| formula | symmetry | system | theory | calculated band gap E_g [eV] | expt. |
|---|---|---|---|---|---|
| NbNiP8 | P-31c | - | DFT (PBEsol) | 0.00 | - |
| B3 beryllium selenide | - | - | hybrid DFT (HSE06) | 3.49 | band gap 4.0 eV |
| Al2HfSe4 | #156 | - | hybrid DFT (HSE06) | 1.26 | - |
| LiTlTe | #129 | - | hybrid DFT (HSE06) | 1.33 | - |
| GaAlAs2 | P3m1 | - | GW (G₀W₀@PBE) | 1.49 | - |
| HfZrBr4 | #11 | - | hybrid DFT (HSE06) | 0.97 | - |
| anduoite (ruthenium diarsenide) | - | at a pressure of 4 GPa | DFT (PBEsol) | 0.45 | RuAs2 (Pnnm) at ambient pressure: band gap 0.69 eV (powder, temperature-dependent resistivity) |
| NaLiCO3 | P-6 | - | hybrid DFT (HSE06) | 6.59 | - |